DFT results

With DFT-r2SCAN, we obtain for Se at the S position in Pd₄S (P4̄2₁c) (1 in every 8 substituted) a DOS within ~0.4 eV of EF of 0.547 states/eV per atom. Calculations on CuPdF4 (P21) with r2SCANh yield a site magnetic moment (max.) of 1.40 μB, a saturation magnetisation μ_0M_s of 0.00 T and an energy of the lowest non-ferromagnetic order relative to the ferromagnetic state of -29 meV per magnetic atom. Experiment gives BN (F-43m) a volume of 5.91 Å³/atom (diffraction). Calculations on w-BN (P6₃mc) with revPBE yield a volume per atom of 6.0 Å³ per atom. With DFT-r2SCAN, we obtain for Ce₂Si₇ (Cmmm) a mass density of 5.10 g/cm³, an energy relative to the most stable decomposition products of 150 meV per atom, a cohesive energy of the solid of 4.81 eV/atom and a D(EF) of 0.76 per eV per atom. Calculations on Ga₂V₃Hf₃B (P6̄2m) with DFT-r2SCAN yield a volume per atom of 15.6 Å³ per atom. In experiments on MgF2 (P42/mnm), the volume is 10.88 Å³/atom (diffraction). With DFT-r2SCAN, we obtain for rutile MgF2 (P42/mnm) a volume per atom of 10.7 Å³ per atom. Calculations on In₂GaB₃Sb₆ (P3m1) with DFT-r2SCAN yield a mass density of 5.887 g/cm³, a mean nearest-neighbor separation of 2.434 Å, a unit-cell edge length a of 4.064 Å, a unit-cell edge length c of 20.95 Å and a ⟨dNN⟩ (In site, 4-fold coordination) of 2.737 Å. Calculations on InCuAg₂ (P6̄m2) with DFT-r2SCAN yield a basal-plane ρλ of 11.07 10⁻¹⁶ Ω m² and a bulk resistivity × MFP, c direction of 9.811 10⁻¹⁶ Ω m². Calculations on ordered Zn₀.₅Hg₀.₅Se₀.₅Te₀.₅ (Pmm2) (biaxial ε∥ = +3%, (001) plane) with DFT-r2SCAN yield an energy relative to the unstrained structure of 7.541 meV per atom and a direction-averaged in-plane stress σip (positive for tension) of 1.461 GPa. With DFT-r2SCAN, we obtain for Zr₃Mg₂ (P3̄m1) a total magnetic moment per atom of 0.00 μB/atom. When RbAuF4 (KBrF4 type, I4/mcm) is measured, the density is 5.25 g/cm³ (powder, X-ray density). Calculations on RbAuF4 (Pm-3m) with DFT-r2SCAN yield a mass density of 3.70 g/cm³, an energy relative to the most stable decomposition products of 46 meV per atom and a cohesive energy of the solid of 3.19 eV/atom. As measured, NbCuO3 (C2/m) at ambient pressure has a smallest direct gap of 2.09 eV (powder, diffuse reflectance). With BLYP, we obtain for NbCuO₃ (R3̄c) (P = 6 GPa) a calculated minimum vertical band gap of 0.448 eV. Calculations on RbNaCdTe2 (Cccm) with HSEsol yield a calculated bandgap energy of 2.22 eV. Experiment gives unstrained AlN (P63mc) a bulk modulus of 201 GPa (ceramic, hot pressed, 1% porosity). Calculations on w-AlN (biaxial ε∥ = +1%, (0001) plane) with DFT-PBEsol yield an incompressibility of 189 GPa. Calculations on Hg₂Rh₄B₃ (Pmm2) with r2SCAN+rVV10 yield a total magnetic moment per atom of 0.00 μB/atom. Calculations on HfGeO4 (Fmmm) with HSE06@PBE yield a calculated bandgap energy of 5.72 eV. Calculations on W₃Sr₂Rb₂O₁₂ (R3̄m) with DFT-r2SCAN yield a mass density of 6.69 g/cm³, an energy relative to the most stable decomposition products of 57 meV per atom and a cohesive energy of the solid of 5.96 eV/atom. Calculations on Li₂O (Fm3̄m) (biaxial ε∥ = -2%, (001) plane) with DFT (LDA) yield an energy relative to the unstrained structure of 5.372 meV per atom and a direction-averaged in-plane stress σip (positive for tension) of -5.336 GPa. Calculations on AlNbC₄N₈ (P2/c) with r2SCAN+D4 yield a mass density of 2.50 g/cm³ and an energy relative to the most stable decomposition products of 132 meV per atom. Experiment gives Rh3YB (Pm-3m) a volume of 14.44 Å³/atom (diffraction). With DFT-PBEsol, we obtain for cubic perovskite Rh₃YB a volume per atom of 14.3 Å³ per atom. Calculations on SnGaBaH (P3m1) with PET-OMAD-S (machine-learned potential) yield an incompressibility of 40 GPa. With DFT-r2SCAN, we obtain for YRhIr (Imma) an incompressibility of 191 GPa. With r2SCAN+rVV10, we obtain for SnBaAg₂Te₄ (I4̄2m) a calculated bandgap energy of 0.00 eV. Calculations on a 2D sheet of BiSbSe₃ with DFT-PBEsol yield a calculated minimum vertical band gap of 1.028 eV. With HSE06+D3, we obtain for TcAgCl₆ (C2) a heat of formation of -0.71 eV/atom. With BEEF-vdW, we obtain for K3Li2Au (P4/nmm) (compare: mixture) an E_f (BEEF-vdW) of -0.173 eV/atom, a Bayesian error estimate for the energy of formation (BEEF-vdW) of 0.071 eV/atom, a spread in the energy relative to the mixture of competing phases of 11 meV per atom and an ensemble probability of stability against decomposition into its competing phases of 0.0 %. Calculations on SnRb₂Br₅Cl (I4mm) with vdW-DF3-opt2 yield a total magnetic moment per atom of 0.00 μB/atom. When Al2O3 (C2/m) is measured, the density is 3.56 g/cm³ (θ, 293 K). When Al2O3 (phase not stated) is measured, the cohesive energy is 3077 kJ/mol, or 6.378 eV per atom (atomization enthalpy at 298 K, from tabulated formation and atomization enthalpies, thermochemical cycle). With DFT-PBE, we obtain for θ-Al₂O₃ a mass density of 3.51 g/cm³, an energy relative to the most stable decomposition products of 9 meV per atom and a cohesive energy of the solid of 6.22 eV/atom. Calculations on a 2D sheet of tetragonal SnO (layer count 3) with r2SCAN+rVV10 yield an energy of cleavage of 0.52 J m-2. In the lab, Ir2Ca (Fd-3m) shows a band gap of 0 eV (C15, a metal, no gap). Calculations on C15 Ir₂Ca (Fd3̄m) with DFT (LDA) yield a calculated bandgap energy of 0.00 eV. Calculations on Ga₂Li₂Te₃ (C2/m) with r2SCAN+D4 yield a volume per atom of 26.4 Å³ per atom. With r2SCAN+rVV10, we obtain for Ta₃Bi₂Te₅ (I4̄3m) (remark: the crystal is unstable) an energy required to release Te as the elemental solid of -1.04 eV per Te atom.